Task: estimate the HSE06 result for rhombohedral ordered In0.4Al0.6As0.2P0.8 (R3m).
Answer: lowest optical-branch frequency at the BZ center (negative for an imaginary mode) 45.39 cm-1

Q: What does r2SCAN give for orthorhombic Br2HfO (Imm2)?
A: The ρ is 5.72 g/cm³ and the cohesive energy E_c is 5.23 eV per atom.

Task: estimate the r2SCAN result for YCu2GaGe (P4/nmm).
Answer: shear modulus G 58.2 GPa, Young's modulus 148 GPa, ν 0.28, ρ 7.16 g/cm³, hydrostatic bulk modulus 110 GPa and universal anisotropic index 0.27

Task: estimate the PBEsol result for orthorhombic AuCaCuSr (Amm2).
Answer: Hill-averaged Poisson ratio 0.299, longitudinal wave velocity of the polycrystalline aggregate 3.282 km s⁻¹, shear sound speed (polycrystalline) 1.758 km s⁻¹ and θ_D^el 197.9 K

Task: estimate the r2SCAN+U result for orthorhombic CoO4V (Cmcm).
Answer: ΔE(VB1–VB2) 0.29 eV

Task: estimate the r2SCAN result for rhombohedral SRO (R-3c).
Answer: atomic volume 12.1 A^3/atom
When SrRuO3 (Pnma) is measured, the volume is 12.08 Å³/atom (diffraction).

Task: estimate the r2SCAN result for LaRuIrSi2 (I-4m2).
Answer: Im ε_inter at ħω = 0.5 eV 21, Im ε_inter at ħω = 0.75 eV 24, Im ε_inter at ħω = 1 eV 21, Im ε_inter at ħω = 1.25 eV 12, Im ε_inter at ħω = 1.5 eV 12 and Im ε_inter at ħω = 2 eV 15

Q: What does LDA give for trigonal As2Te (P-3m1) (remark: doubtful: it includes the strain energy of another functional's geometry)?
A: The E_f is 0.03 eV per atom.

Task: estimate the r2SCAN+rVV10 result for monoclinic Hf3In2Se6 (C2/m).
Answer: n(In 5s) per atom summed over filled states 1.8, indium 5s band centre (filled states only, Fermi level at zero) -4.65 eV, n(In 5p) per atom summed over filled states 1.0, n(Hf 5d) per atom summed over filled states 2.9, n(Se 4p) per atom summed over filled states 4.5 and selenium 4p band centre (filled states only, Fermi level at zero) -4.34 eV

Task: estimate the r2SCAN+rVV10 result for monoclinic GaH5Na2 (C2/c).
Answer: E_f -0.09 eV per atom

Task: estimate the r2SCAN+U result for monoclinic Ba2O13Ti6 (C2/m).
Answer: dE_g/dP -8.3 meV/GPa, calculated volume deformation potential of the band gap a_V 1.09 eV, log-log slope of magnetic moment versus volume 1.58 and hydrostatic bulk modulus 132 GPa

Q: What does r2SCAN+rVV10 shifted to the HSE06 gap give for monoclinic cadmium formate dihydrate (P21/c)?
A: The refractive index in the long-wavelength limit is 1.54, the ε_∞ is 2.38, the index of refraction at 589 nm is 1.56, the static electronic birefringence is 0.073, the 589 nm birefringence is 0.077 and the Abbe number V_d is 58.

Task: estimate the LAK result for monoclinic zirconium triselenide (P21/m).
Answer: atomic volume 26.0 A^3/atom
In experiments on it, the volume is 23.74 Å³/atom (diffraction).

Task: estimate the r2SCAN result for orthorhombic BaMg4Zn2 (Cmmm).
Answer: ħω_p 5.49 eV, r.m.s. Fermi speed 7.05 ×10⁵ m/s, ρ·λ 12.2 ×10⁻¹⁶ Ω m², lowest plasma frequency ω_p 4.83 eV, maximum plasma frequency 5.92 eV and figure of merit ρλ along the optimal transport axis 10.4 ×10⁻¹⁶ Ω m²

Q: What does r2SCAN give for Zr3NiPt2Zn2Al (Amm2)?
A: The width of the hyperbolic region is 0.00 eV and the mean interband ε″ (800–2500 nm) is 35.

Task: estimate the HSE06 with spin–orbit coupling result for free carriers (electrons) in tetragonal AgCuSiTe4Zn (I-4).
Answer: thermoelectric power (TEP) at 900 K with doping of 1e+18 per cubic centimetre -494 uV/K, thermoelectric power (TEP) at 900 K with doping of 1e+19 per cubic centimetre -351 uV/K, thermoelectric power (TEP) at 900 K with doping of 1e+20 per cubic centimetre -174 uV/K and thermoelectric power (TEP) at 900 K with doping of 1e+21 per cubic centimetre -74 uV/K

Task: estimate the r2SCAN result for hexagonal BFe4Lu (P6/mmm).
Answer: atomic volume 12.7 A^3/atom

Task: estimate the r2SCAN result for monoclinic CmTiO4 (P2/c).
Answer: ⟨V_Bader⟩(Cm) 15.1 Å³, average Bader volume per Ti atom 7.0 Å³ and average Bader volume per O atom 12.6 Å³

Q: What does r2SCAN give for Zr6Zn5Al (Immm)?
A: The C_abs/V of a small sphere in water (400–700 nm) is 12 μm²/μm³ and the C_abs/V of a small sphere in water (700–1350 nm) is 4.2 μm²/μm³.

Task: estimate the rev-vdW-DF2 result for trigonal Hf2S4Se6Sn3 (P3m1) ((0001) biaxial strain, ε = -0.75%) (remark: doubtful: the gap is so narrow that the bands may be inverted).
Answer: average electron effective mass 0.46 m₀

Q: What does r2SCAN give for cubic lead zirconate?
A: The C11 is 324 GPa, the C12 is 94.0 GPa and the C44 is 69.7 GPa.
Measurements on it find a C11 of 180.3 GPa (cubic perovskite, single crystal, paraelectric phase, softened close to the antiferroelectric transition temperature, Brillouin light scattering) and a C44 of 62.6 GPa (cubic perovskite, single crystal, paraelectric phase, close to the antiferroelectric transition temperature, Brillouin light scattering).

Task: estimate the PBE0 result for B on Si's site next to interstitial Na in α-quartz SiO2 (P3221) (remark: the host may rearrange around B_Si–Na_i(-2); some electrons of B_Si–Na_i(-2) may be the host's own; the host may rearrange around Na_i(-1)).
Answer: E_bind ((B_Si–Na_i)^{2-} formed from B_Si^{-} + Na_i^{-}, energy released on pairing) 0.01 eV

Q: What does r2SCAN give for the (001) surface of Ba4In6O13 (Iba2) (remark: perhaps lowered by a distortion)?
A: The specific surface energy is 1.06 J/m^2.

Q: What does PET-OMat-S+D3(BJ) (machine-learned potential) give for a sheet of Sn2PtS6 (R-3) (1 layer)?
A: The cleavage energy E_cl is 0.37 J/m^2.